- Zr8V [I4/mmm, No. 139]: r²SCAN volume 22 Å³/atom
- Mo3Cu2Al3 [P3m1, No. 156]: HSE (remark: doubtful: it includes the strain energy of another functional's geometry) formation energy 0.1 eV/atom
- ZnInAsTe(01-18) surface [R3m, No. 160], InAs termination above ZnTe, from the bulk band edges: r2SCAN+rVV10 surface ionization energy 5.1 eV
- Cu3Zn(P2O7)2 [P21/c, No. 14]: r²SCAN bulk modulus 58 GPa
- TlInP2Se6 [P-1]: HSE calculated least direct gap 2.35 eV, calculated band gap with spin-orbit coupling 2.15 eV, calculated least direct gap with spin-orbit coupling 2.29 eV
- ScZr5Ru4 [P4/mmm, No. 123]: r²SCAN magnetic moment 0.3 μB/atom
- Sr2Ca5Sn3N2 [Cmmm]: r²SCAN permittivity at 633 nm (ε1) 11, permittivity at 633 nm (ε2) 13
- Ca5Ga2As6 [Pbam, No. 55], nitrogen substitutional on arsenic (NAs), 4g site at (0.16, 0.82, 0), under growth conditions most favorable to the defect: r2SCAN with HSE06 band edges formation energy with Fermi level at valence band top (charge 0) 2.11 eV, formation energy with Fermi level at valence band top (charge -2) 3.61 eV
- Ga5P3Se3 [Pmm2]: r²SCAN volume 22 Å³/atom
- B2 YIr [Pm-3m, No. 221]: r2SCANh lattice constant a 3.413 Å [experimental value: a = 3.4 Å (diffraction)]
- Hf2Ru3Ga2 [C2/m, No. 12]: r²SCAN mean Bader basin volume (Hf) 13.0 Å³, mean Bader basin volume (Ru) 19.4 Å³, mean Bader basin volume (Ga) 14.2 Å³
- Ti4C2BiS [P-6m2, No. 187]: r²SCAN nearest neighbours (Ti–C) 2.14 Å, nearest neighbours (Ti–S) 2.52 Å, nearest neighbours (Ti–Bi) 3.03 Å
- tetragonal strontium zirconate: mBEEF formation energy -3.6 eV/atom [experimental value: SrZrO3 (Pnma): formation enthalpy -422.6 kcal/mol (298 K)]
- Y4ZnPSe2 [P2/m]: r²SCAN elastic constant (C11) 118 GPa, elastic constant (C12) 40.3 GPa, elastic constant (C13) 57.8 GPa, elastic constant (C22) 135 GPa, elastic constant (C23) 54.8 GPa, elastic constant (C33) 112 GPa
- Co3CdN [Pm-3m, No. 221]: r2SCAN + spin-orbit coupling spin magnetisation 0.79 T
- RbTlCeCl6 [P-31c, No. 163]: r2SCAN+rVV10 formation energy -2.1 eV/atom
- Cd4ZnSe5 [R3m], (01-120) surface, ending in Cd4ZnSe5 over Cd4ZnSe5, from the bulk band edges: r2SCAN+rVV10 surface ionization energy 6.0 eV
- krieselite (Al2GeO4F2): r²SCAN vibrational free energy (50 K) 84 meV/atom, vibrational free energy (100 K) 84 meV/atom, vibrational free energy (200 K) 79 meV/atom, vibrational free energy (298 K) 68 meV/atom, vibrational free energy (600 K) 2 meV/atom, vibrational free energy (1000 K) -138 meV/atom
- C16H16O2 [P21/c, No. 14]: r2SCAN+rVV10 electron density of states mass 6.1 m_e, effective density of conduction states at 300 K 3.8e+20 per cm³, distance to the next conduction band 0.00 eV, hole mass 9.1 m_e, hole density of states mass 8.0 m_e, effective density of valence states at 300 K 5.6e+20 per cm³
- C8H4CaO4 [P21/c, No. 14]: r2SCAN+rVV10 shifted to the HSE06 gap refractive index at 589 nm (nearly perpendicular to the ab plane) 1.64, refractive index at 589 nm (along b) 1.72, refractive index at 589 nm (at 7° from a) 1.82
- Sn3TeS8 [R-3m, No. 166], electron carriers: HSE06 + spin-orbit coupling Seebeck coefficient at 600 K (doping 1e+18 per cm³) -536 μV/K, Seebeck coefficient at 600 K (doping 1e+19 per cm³) -340 μV/K, Seebeck coefficient at 600 K (doping 1e+20 per cm³) -157 μV/K, Seebeck coefficient at 600 K (doping 1e+21 per cm³) -50 μV/K
- CsRb2PaS4 [C2/m, No. 12]: r2SCAN+rVV10 hole mass (at 3° from c) 1.2 m_e, hole mass (along b) 1.7 m_e, hole mass (at 3° from the normal to the bc plane) 16 m_e
- Co4Ir [I4/m, No. 87]: r²SCAN elastic constant (C16) -40.6 GPa
- matlockite-type BaClF [P4/nmm]: AM05 lattice constant a 4.382 Å, lattice constant c 7.231 Å [experimental value: a = 4.416, c = 7.248 Å (diffraction)]